{"compound": "orthorhombic C4H4O6Pb", "space_group": "P212121", "method": "r2SCAN shifted to the HSE06 gap + spin-orbit coupling", "RI at 589 nm (along a)": 1.89, "refractive index along the b axis at 589 nm": 1.86, "refractive index along the c axis at 589 nm": 1.80}
{"compound": "monoclinic chromic chloride", "method": "r2SCAN-L", "a-axis lattice constant [Å]": 5.995, "lattice parameter b [Å]": 10.388, "length of lattice vector c [Å]": 6.244, "lattice angle β [degrees]": 108.04, "measured": "a = 5.958, b = 10.333, c = 6.11 Å (powder X-ray diffraction with Si standard, on the paper's own axes)"}
{"compound": "tetragonal YIrGa6", "space_group": "P4/mmm", "method": "r²SCAN", "C11 [GPa]": 143, "C12 [GPa]": 63.7, "C13 [GPa]": 84.5, "C33 [GPa]": 132, "C44 [GPa]": 36.7, "C66 [GPa]": 33.9}
{"compound": "orthorhombic La3Ag3Ga8", "space_group": "Immm", "method": "r²SCAN", "plasma frequency [eV]": 2.75, "r.m.s. Fermi speed [×10⁵ m/s]": 5.03, "figure of merit ρ_0λ [×10⁻¹⁶ Ω m²]": 36.2, "minimum plasma energy ħω_p [eV]": 2.16, "maximum plasma frequency [eV]": 3.01, "ρλ along the most favorable axis [×10⁻¹⁶ Ω m²]": 30.2}
{"compound": "monoclinic MgGeTl2In2O8", "space_group": "Cm", "method": "SevenNet-0 (machine-learned potential)", "remark": "without LO-TO splitting", "ω_max(Γ) [cm-1]": 598}
{"compound": "orthorhombic YHfNi2Al4 (010)", "space_group": "Amm2", "system": "d_slab = 6.1 Å", "method": "AM05", "theoretical bandgap energy [eV]": 0.0}
{"compound": "MgCN2", "space_group": "P63/mmc", "system": "holes", "method": "r2SCAN + spin-orbit coupling", "largest ratio of power factor to scattering time at 300 K [×10¹⁰ W/(m K² s)]": 14, "largest ratio of power factor to scattering time at 600 K [×10¹⁰ W/(m K² s)]": 39, "largest ratio of power factor to scattering time at 900 K [×10¹⁰ W/(m K² s)]": 62}
{"compound": "rhombohedral BaMg2Zn2Sn2", "space_group": "R-3m", "method": "r²SCAN", "interband ε_2 at 0.5 eV": 2.7, "interband ε_2 at 0.75 eV": 25, "interband ε_2 at 1 eV": 25, "interband ε_2 at 1.25 eV": 26, "interband ε_2 at 1.5 eV": 31, "interband ε_2 at 2 eV": 28}
{"compound": "monoclinic KCaBeBr5", "space_group": "C2/c", "method": "r2SCAN+rVV10", "VB1–VB2 splitting [eV]": 0.00}
{"compound": "Ca2AlTaO6", "space_group": "Fm-3m", "method": "HSE06+BSE", "binding energy E_b of the lowest-energy direct exciton [eV]": 0.668, "reflectance at 589 nm [%]": 13.26, "refractive index at 589 nm": 2.145}
{"compound": "AlAs/AlxGa1−xAs (x = 0.5625) interface grown on AlAs0.8125P0.1875(001)", "method": "HSE06 + spin-orbit coupling", "conduction band step from the first layer to the second layer [eV]": 0.242, "valence band step from the second layer to the first layer [eV]": -0.261, "theoretical energy gap of the first layer [eV]": 1.94, "theoretical energy gap of the second layer [eV]": 1.92}
{"compound": "tetragonal Y2CrAlC", "space_group": "P4/mmm", "method": "r²SCAN", "reflectivity (450 nm) [%]": 43, "reflectivity (550 nm) [%]": 50, "reflectivity (633 nm) [%]": 49, "reflectivity (650 nm) [%]": 48}
{"compound": "hexagonal LaHfAu2Ga2", "space_group": "P-6m2", "method": "r²SCAN", "avg. Bader charge (La) [e]": 1.57, "avg. Bader charge (Hf) [e]": 1.68, "avg. Bader charge (Au) [e]": -1.42, "avg. Bader charge (Ga) [e]": -0.21}
{"compound": "a-Hf0.7Sn0.3O2 deposited on 4H-SiC", "method": "r2SCAN with hybrid band edges", "remark": "a learned potential made the glass; this method failed a lab check: barrier for electrons", "conduction band step from the semiconductor to the insulator [eV]": -0.124}
{"compound": "Y6Rh5Cu", "space_group": "Cmmm", "method": "r²SCAN", "avg. Bader charge (Y) [e]": 1.60, "avg. Bader charge (Rh) [e]": -1.70, "avg. Bader charge (Cu) [e]": -1.10}
{"compound": "a-ZrO2 with a crystalline Zr3W metal gate", "method": "r2SCAN with HSE06 band edges", "remark": "a learned potential made the glass; doubtful", "Schottky barrier to the valence band [eV]": 4.205}
{"compound": "trigonal Li2MnBr6", "space_group": "P-31m", "method": "r2SCAN+U+rVV10 shifted to the HSE06 gap", "long-wavelength index of refraction": 2.45, "optical permittivity ε_opt": 5.98, "refractive index at 589 nm": 2.32, "long-wavelength birefringence": 0.167, "birefringence at 589 nm": 0.209, "direct optical absorption onset E_onset at 1 μm⁻¹ [eV]": 1.36}
{"compound": "AgTe2O6", "space_group": "P-31m", "method": "r²SCAN", "VLT (10 nm film) [%]": 87, "spectral extent of optical hyperbolicity [eV]": 0.55, "average imaginary part of the interband relative permittivity (800–2500 nm)": 0.28}
{"compound": "rhombohedral InRuF6", "space_group": "R-3", "method": "r²SCAN", "electron density-of-states effective mass [m0]": 24, "CB effective density of states at 300 K [per cm³]": 3e+21, "gap to the next-higher conduction band in the same spin channel [eV]": 1.05, "spin splitting between the conduction band edges [eV]": 0.85, "hole effective mass m_h* [m0]": 15, "density of states effective mass of holes [m0]": 20}
{"compound": "orthorhombic Sr2ZnBiAs", "space_group": "Cmc21", "method": "r2SCAN+rVV10", "vibrational Helmholtz free energy at 50 K [meV atom⁻¹]": 19, "vibrational Helmholtz free energy at 100 K [meV atom⁻¹]": 12, "vibrational Helmholtz free energy at 200 K [meV atom⁻¹]": -16, "vibrational Helmholtz free energy at 298 K [meV atom⁻¹]": -56, "vibrational Helmholtz free energy at 600 K [meV atom⁻¹]": -222, "vibrational Helmholtz free energy at 1000 K [meV atom⁻¹]": -502}
{"compound": "orthorhombic MgAu4", "space_group": "Imma", "method": "r²SCAN", "interband ε_2 at 3 eV": 7.6, "interband ε_2 at 5 eV": 4.7}
{"compound": "InSnO2", "space_group": "R-3m", "method": "r²SCAN", "avg. Bader charge (In) [e]": 1.93, "avg. Bader charge (Sn) [e]": 0.69, "avg. Bader charge (O) [e]": -1.31}
{"compound": "tetragonal NaMn4N4", "space_group": "I4/m", "system": "double counting: fixed, bands: r2scan, kelvin: 600", "method": "r2SCAN+DMFT at 600 K with a fixed double counting, paramagnetic", "DMFT spectral gap in the paramagnetic state [eV]": 0.0, "maximum persistent local magnetic moment along one axis in the paramagnetic state (DMFT) [μB]": 1.49, "largest unscreened (instantaneous) local moment along one axis within DMFT [μB]": 2.49}
{"compound": "tetragonal Hf4NbIr3", "space_group": "I4/mmm", "system": "193Ir Mössbauer spectrum", "method": "r²SCAN", "average isomer shift relative to Ir metal [mm/s]": 1.27}
{"compound": "La2Ni4GaSi", "space_group": "P-3m1", "method": "r²SCAN", "ħω_p (intraband, unscreened) [eV]": 4.50, "lowest principal unscreened plasma frequency [eV]": 2.91, "energy of the lowest-lying plasmon [eV]": 12.76, "plasmonic figure of merit −ε′/ε″ at 633 nm": 0.27, "solar energy absorption of an opaque layer [%]": 41, "VLT (10 nm film) [%]": 32}
{"compound": "hexagonal Hf2Pt3Ni3", "space_group": "P63/mmc", "system": "Ti_Hf (site 2 of 2), 1 out of 12", "method": "r2SCAN+rVV10", "average DOS within approximately ±0.4 eV of the Fermi level [states/eV per atom]": 0.215}
{"compound": "orthorhombic BaCr2S4", "space_group": "Pmmn", "method": "r²SCAN", "square root of the a-axis mean-square displacement of Ba at 298 K [Å]": 0.113, "root-mean-square displacement of barium atoms along b at 298 K [Å]": 0.087, "rms displacement of Ba along c at 298 K [Å]": 0.107, "square root of the a-axis mean-square displacement of Cr at 298 K [Å]": 0.075, "root-mean-square displacement of chromium atoms along b at 298 K [Å]": 0.086, "rms displacement of Cr along c at 298 K [Å]": 0.073}
{"compound": "orthorhombic NaCuZrTe3", "space_group": "Cmcm", "method": "SevenNet-0 (machine-learned potential)", "remark": "without LO-TO splitting", "ω_max(Γ) [cm-1]": 157}
{"compound": "orthorhombic Mg2AlTaN4", "space_group": "Pmn21", "system": "temperature: 300 K", "method": "r²SCAN", "lattice contribution to the thermal conductivity along a within one grain of size 100 nm [W/(m·K)]": 16, "intragrain lattice thermal conductivity along b for a grain size of 100 nm [W/(m·K)]": 11, "lattice thermal conductivity along the c axis within a single 100 nm grain [W/(m·K)]": 17}
{"compound": "Ta2B/InAlAs2 (001) contact", "method": "r²SCAN", "interfacial energy per unit area (γ_int) [J m⁻²]": 1.46}
{"compound": "tetragonal PrSeCl", "space_group": "P4/nmm", "system": "fixed PrTeCl cell", "method": "LC-ωPBE", "magnetization M [Bohr magnetons per atom]": 0.7}
{"compound": "rhombohedral Mg2Ni3Rh (01-12)", "space_group": "R-3m", "system": "terminated by half a plane of Ni, with Mg beneath", "method": "r²SCAN", "direction-averaged surface stress (tensile positive) [N/m]": 1.5}